We ran r2SCAN meta-GGA on Ca3RhIn3Ge2 in P-62m and found that its interband contribution to ε2 at 0.5 eV is 8.3, its interband contribution to ε2 at 0.75 eV is 18, its interband contribution to ε2 at 1 eV is 24, its interband contribution to ε2 at 1.25 eV is 24, its interband contribution to ε2 at 1.5 eV is 23 and its interband contribution to ε2 at 2 eV is 21. When Sb_Sn in stannite Ag2CdS4Sn is calculated with HSE06 hybrid DFT, the (0/+) thermodynamic transition level above the valence band edge is 1.09 eV and the (0/+) thermodynamic transition level below the conduction band edge is 0.22 eV. When Bi2S8Sn3 in C2/m is calculated with r²SCAN+rVV10, the elastic constant C44 is 16.6 GPa, the elastic constant C55 is 22.1 GPa, the elastic constant C66 is 3.0 GPa, the elastic constant C15 is 7.4 GPa, the elastic constant C25 is 3.2 GPa and the elastic constant C35 is 18.3 GPa. When Ca3S4Sr in P4/mmm (under uniaxial strain of +1.5% in the [110] direction, other dimensions fixed) is calculated with r2SCAN meta-GGA, the total (electronic + ionic) dielectric constant is 11.9. When AuCuHf in I4mm is calculated with r2SCAN meta-GGA (remark: the magnetic order is undecided), the magnetic moment per atom is 0.10 Bohr magnetons per atom. When CrO6TeY in P-31c is calculated with r²SCAN+U shifted to the HSE06 gap, the n⊥c (λ = 589 nm) is 2.00 and the refractive index at 589 nm for light polarized along c is 1.90. We ran r²SCAN+rVV10 on AlGeSe3 in P-31m (at T = 300 K) and found that its κL along a is 8.8 W/m-K, its κph ∥ b is 8.8 W/m-K and its κph ∥ c is 1.6 W/m-K. We ran r2SCAN meta-GGA on CaCu3Ge4O12 in Im-3 and found that its magnetic ordering (Curie) temperature is 11 K, its mean-field ordering temperature is 14 K, its TCW is 14 K, its spin-wave bandwidth is 11 meV, its spin-wave stiffness is 27 meV Å² and its Aex is 0.17 pJ/m. Measurements on it find a Curie temperature of 11.9 K (give or take 0.6, by Kouvel–Fisher analysis of magnetisation, on a polycrystal) and a Curie-Weiss temperature of 14.2 K (by a Curie–Weiss fit, on a polycrystal). We ran MS2 on L12 CrPt3 in Pm-3m (biaxial ε∥ = +1.5%, (110) plane) and found that its near-Fermi-level density of states (DOS, window half-width ≈ 0.2 eV) is 1.046 states/eV per atom, its ⟨vF⟩ is 2.958 10⁵ m/s, its spin polarization ratio near the Fermi energy is 48.49 %, its highest spin magnetic moment among all atomic sites is 2.816 μ_B, its E_strain is 10.05 meV atom⁻¹ and its direction-averaged in-plane stress σip (positive for tension) is 6.989 GPa. Experimentally, unstrained CrPt3 (Pm-3m) has an ordered moment of 2.88 μB (for Cr, polarized neutron diffraction). When zinc aluminum selenide in I4122 is calculated with r2SCAN meta-GGA, the modulus of rigidity is 12 GPa and the modulus of elasticity is 30 GPa. When As3Ge2PZn2 in C2 (at T = 600 K) is calculated with r2SCAN meta-GGA, the ω at 50% κph accumulation is 48 cm^-1 and the ω at 90% κph accumulation is 107 cm^-1. We ran r2SCAN meta-GGA on Ag15AlIn4 in P4/mmm and found that its Ag 4d electron count per atom (filled states) is 9.8, its occupied Ag 4d band center relative to the Fermi level is -5.15 eV, its In 5s electron count per atom (filled states) is 1.4, its occupied In 5s band center relative to the Fermi level is -5.99 eV, its In 5p electron count per atom (filled states) is 2.6 and its occupied In 5p band center relative to the Fermi level is -3.38 eV. We ran r²SCAN shifted to the HSE06 gap on Gd2CuO4 in Cmce and found that its long-wavelength refractive index is 2.25, its optical permittivity ε_opt is 5.08, its refractive index at 589 nm is 2.41, its zero-frequency electronic birefringence Δn(0) is 0.409, its birefringence value (Δn) at λ = 589 nm is 0.587 and its Abbe number (νd) is 8.1. Measurements on Gd2CuO4 (I4/mmm) find an electronic permittivity of 5.9 (single crystal, in the basal plane, 300 K, infrared reflectance). We ran r2SCAN meta-GGA on S4SiTe4V4 in F-43m and found that its mean vibrational frequency is 206 cm^-1, its Debye temperature ΘD based on the mean phonon frequency ⟨ω⟩ is 396 K, its width of the largest phonon bandgap is 48 cm^-1, its vibrational zero-point energy is 38.4 meV atom⁻¹ and its isochoric specific heat capacity (298 K) is 0.337 J/(g K). When Tl2ScIO8 in Cmmm is calculated with HSE06 hybrid DFT, the calculated energy band gap is 1.67 eV. When Pnma YScO3(100) on C2/c Y2MoO6(010) is calculated with r²SCAN+rVV10 with HSE06 band edges, the VBO (YScO3 − Y2MoO6) is 0.12 eV and the CBO (YScO3 − Y2MoO6) is 3.09 eV.